Simulation summary

* TaSn2S2Se4 in C2/m, no. 12, freestanding sheet, number of layers: 1: DFT-LDA work function 5.52 eV
* TaC in P6_3/mmc, no. 194, (10-10)-oriented surface: r2SCAN meta-GGA work function 3.73 eV; vs measured: TaC (Fm-3m): work function 4.38 eV
* spinel NiCo2S4, (111)-oriented surface, half a layer of Co termination above S: r2SCAN meta-GGA work function 5.48 eV
* VWTc2 in Fm-3m, no. 225, (110)-oriented surface: r2SCAN meta-GGA work function 4.80 eV
* Sr2Ir5B4 in Fmmm, (111) surface, ending in half a plane of Ir over Sr: r2SCAN meta-GGA work function 3.22 eV
* Ti3B4 in Immm, (001) surface: r2SCAN meta-GGA work function 3.66 eV
* Hf2Sb in I4/mmm, no. 139, (116)-oriented surface: DFT (PBEsol) work function 3.87 eV
* marcasite FeTe2 in Pnnm, (100) surface, ending in half a plane of Fe over Te: r2SCAN meta-GGA work function 4.54 eV
* CaMg4Sn2 in P4_2/mnm, no. 136, (211)-oriented surface, Mg termination above MgSn: r2SCAN meta-GGA work function 3.72 eV
* Ti8GaC4 in I4/m, (110) surface, ending in half a plane of Ga over Ti: r2SCAN meta-GGA work function 3.44 eV
* SrIrNiZn in R3m, (11-20) surface, 8.4 Å film: HSE06 hybrid DFT work function 3.64 eV
* ScZr2Zn6 in P6/mmm, no. 191, (10-10)-oriented surface, 12.8 Å slab: HSE06 hybrid DFT work function 4.44 eV